Simulation summary

According to r²SCAN, Ti₅Ga₂Al [#139] has an imaginary part of the interband dielectric function at 0.5 eV of 55, an imaginary part of the interband dielectric function at 0.75 eV of 59, an imaginary part of the interband dielectric function at 1 eV of 54, an imaginary part of the interband dielectric function at 1.25 eV of 28, an imaginary part of the interband dielectric function at 1.5 eV of 26 and an imaginary part of the interband dielectric function at 2 eV of 18.
According to r²SCAN, AgCu₂SbSe₄ [#121] has a mean Bader effective charge Q_B of Ag of 0.32 e, a mean Bader effective charge Q_B of Cu of 0.44 e, a mean Bader effective charge Q_B of Sb of 1.07 e and a mean Bader effective charge Q_B of Se of -0.57 e.
At the HSE level, dilithium peroxide (001) [#62] (12.3 Å thick) shows a specific surface energy of 0.9 J/m^2.
At the r²SCAN level, Pt₅AlP [#123] shows an electrical resistivity along the a axis at 300 K of 25 μΩ·cm and an electrical resistivity along the c axis at 300 K of 16 μΩ·cm.
According to r²SCAN, BiSc4N2S [P-6m2] has an imaginary part of the interband dielectric function at 0.5 eV of 28, an imaginary part of the interband dielectric function at 0.75 eV of 41, an imaginary part of the interband dielectric function at 1 eV of 40, an imaginary part of the interband dielectric function at 1.25 eV of 22, an imaginary part of the interband dielectric function at 1.5 eV of 15 and an imaginary part of the interband dielectric function at 2 eV of 8.3.
At the GGA-PBEsol level, Li₂HgSiSe₄ [#39] shows a bulk modulus K of 34 GPa.
According to r²SCAN, ErOs₂ [#194] has a mean Er Bader volume of 14.0 Å^3 and a mean Os Bader volume of 19.3 Å^3.
According to r²SCAN, Fe₃Ni₂ [#166] has a total magnetic moment per atom of 2.0 μ_B/atom. Experiment gives Fe0.6Ni0.4 (alloy, Fm-3m) a saturation moment per atom of 1.8 μB (experimental value quoted from Swartzendruber et al.).
At the GGA-PBEsol level, manganese fluorotitanate [#225] shows a theoretical band gap of 1.1 eV.
At the r²SCAN level, Sr₂BiScO₆ [#148] shows a V_zz(Sr) of 5.28 ×10²¹ V/m², an EFG asymmetry parameter η at the Sr site of 0.00, a magnitude of the Sr quadrupole coupling constant of 38.9 MHz, a highest nuclear quadrupole resonance frequency of strontium of 6.48 MHz, a V_zz(Bi) of 2.39 ×10²¹ V/m² and an EFG asymmetry parameter η at the Bi site of 0.00.
According to r2SCAN with HSE06 band edges, Hᵢ in Hg₂ZnS₃ [#36] (at the chemical potential limit most favorable to the defect) has a formation energy for E_F in the middle of the band gap of 0.75 eV.
According to HSE, Y₄GeSb₂Se [#10] has a theoretical band gap of 0.0 eV.
At the r²SCAN level, Sr₂B₅O₉(OH) [#14] shows a 1s-projected electron count per H site in the occupied bands of 0.3, a centroid of the occupied H 1s PDOS (E_VBM = 0) of -6.30 eV, a 2p-projected electron count per B site in the occupied bands of 1.1, a centroid of the occupied B 2p PDOS (E_VBM = 0) of -5.13 eV, a 2p-projected electron count per O site in the occupied bands of 5.0 and a centroid of the occupied O 2p PDOS (E_VBM = 0) of -2.91 eV.
According to GGA-PBEsol, YSc₂In₂N₅ [#44] has a minimum optical phonon frequency ω_min at the Γ point (imaginary modes negative) of 100.7 cm⁻¹.
At the r2SCAN+U and HSE06 level, 12R-Rb2LiFeF6 [R-3m] shows a wavenumber ν̃ of the most intense IR line of 436 cm⁻¹, an absolute infrared intensity of the most intense band of 527 km/mol, a total infrared intensity of 2525 km/mol and a maximum polar LO phonon wavenumber of 563 cm⁻¹.
At the r²SCAN level, CuHfSn₂S₅ [#36] shows a cell volume per atom of 21 Å3/atom.
According to r²SCAN, Zn₂InGaO₅ [#194] has a bulk modulus K of 173 GPa.
According to r²SCAN, LaCu₂Al₄Si [#25] has a mean La Bader volume of 22.0 Å^3, a mean Cu Bader volume of 21.0 Å^3, a mean Al Bader volume of 14.5 Å^3 and a mean Si Bader volume of 19.8 Å^3.
According to r2SCAN+rVV10, CsRbSiTe₃ [#12] has a B/G of 2.36, a longitudinal elastic wave velocity (v_l) of 2.20 km s⁻¹, a transverse wave speed c_T of 1.14 km s⁻¹, an average sound velocity of 1.28 km s⁻¹, a characteristic Debye temperature Θ of 110 K and a minimal lattice thermal conductivity (k_min) of 0.21 W/m·K.
According to r2SCAN+rVV10, C₈H₃Cl₃N₂O₂ [#2] has a cell volume per atom of 13 Å3/atom. As measured, it has a volume of 13.38 Å³/atom (174 K, diffraction).
According to r2SCAN+rVV10, Cs₃IrBr₇ [#127] has a cell volume per atom of 36 Å3/atom.
At the r²SCAN level, La₂Ni₃ [#64] shows a pressure derivative of the highest mode frequency of 6.9 cm-1/GPa, a −d ln ω_max/d ln V of 2.50, a smallest Gruneisen parameter of phonon modes at 50 cm-1 and above of -0.3 and a K of 84 GPa.
At the GGA-PBEsol level, TaZnGaAl [#119] (remark: without LO-TO splitting) shows an ω_max(Γ) of 367 cm⁻¹.
At the r2SCAN+U level, Li₄CrOsO₆ [#5] shows a formation energy relative to the convex hull of 0.0 meV atom⁻¹, a mass density of 5.75 g/cm3 and a DFT+SOC formation energy of -2.066 eV per atom.